## CuLaOTe (#129)
r2SCAN results
electron density of states mass: 0.60 m_e
effective density of conduction states at 300 K: 1.2e+19 per cm³
distance to the next conduction band: 0.40 eV
hole mass: 0.61 m_e
hole density of states mass: 1.7 m_e
effective density of valence states at 300 K: 5.6e+19 per cm³

## amorphous La0.6Ta0.4O1.16N0.5 on 4H-SiC
dielectric-dependent PBE0 results
remark: a learned potential made the glass
calculated insulator gap: 4.134 eV

## In4Sc5Zr (110) surface (#123), 4.6 Å film
r2SCAN results
work function: 3.69 eV

## Ti2NiPtAl2 (P-6m2)
r2SCAN results
elastic constant (C11): 294 GPa
elastic constant (C12): 135 GPa
elastic constant (C13): 99.6 GPa
elastic constant (C33): 204 GPa
elastic constant (C44): 40.2 GPa

## Ag2BaF4 (#88)
r2SCAN results
field gradient Vzz (Ag): 17.6 ×10²¹ V/m²
field gradient's asymmetry (Ag): 0.48
field gradient Vzz (Ba): -4.98 ×10²¹ V/m²
field gradient's asymmetry (Ba): 0.00
quadrupole coupling size (Ba): 28.4 MHz
highest NQR line (Ba): 14.2 MHz

## Sr4Ti3O10 (I4/mmm)
r2SCAN results
electron effective mass: 0.68 m_e

## Ca2MgSi3 (#166)
BLYP results
formation energy: -0.21 eV/atom

## Ru2TaW3 (#35)
LDA results
remark: doubtful: it includes the strain energy of another functional's geometry
formation energy: 0.14 eV/atom

## Al5Ni4Zn (#123)
r2SCAN results
absorption of a small sphere in water (400 to 700 nm): 19 μm²/μm³
absorption of a small sphere in water (700 to 1350 nm): 4.4 μm²/μm³

## FeSn4 (001) surface (#123)
r2SCAN results
surface energy: 0.73 J/m2

## La6RuAu2O (P21/c)
r2SCAN results
quadrupole coupling size (O): 0.466 MHz
highest NQR line (O): 0.140 MHz

## TiCu2Al/Ge(111)
r2SCAN with HSE06 band edges results
remark: this method failed its lab check
electron barrier: 0.16 eV
hole barrier: 0.49 eV

## IrNb, slab cut parallel to the (001) plane, about 10 Å thick, with Hf for the outermost Nb
r2SCAN results
density of states within about 0.2 eV of the Fermi level: 0.643 states/eV per atom

## Ba6Nb2O11 (#1)
r2SCAN results
remark: signs depend on the cell's orientation
piezoelectric strain coefficient (d31): -0.4 pC/N
piezoelectric strain coefficient (d32): 0.5 pC/N
piezoelectric strain coefficient (d33): -0.2 pC/N
piezoelectric strain coefficient (d34): 1.6 pC/N
piezoelectric strain coefficient (d35): -0.5 pC/N
piezoelectric strain coefficient (d36): 0.4 pC/N

## δ-HgTi3
r2SCAN results
volume: 18.0 Å³/atom
observed: volume = 18.07 Å³/atom (diffraction)

## B3H12Y (#226)
r2SCANh results
calculated band gap: 5.83 eV